Simulation summary

## PbSiO3 in P2/c
r2SCAN shifted to the HSE06 gap results
RI at 589 nm (vibration direction 43° from a): 1.94
refractive index along the b axis at 589 nm: 1.95
refractive index (589 nm, 13° from c): 1.96
expt.: refractive index 1.947 (at 589 nm, least principal value)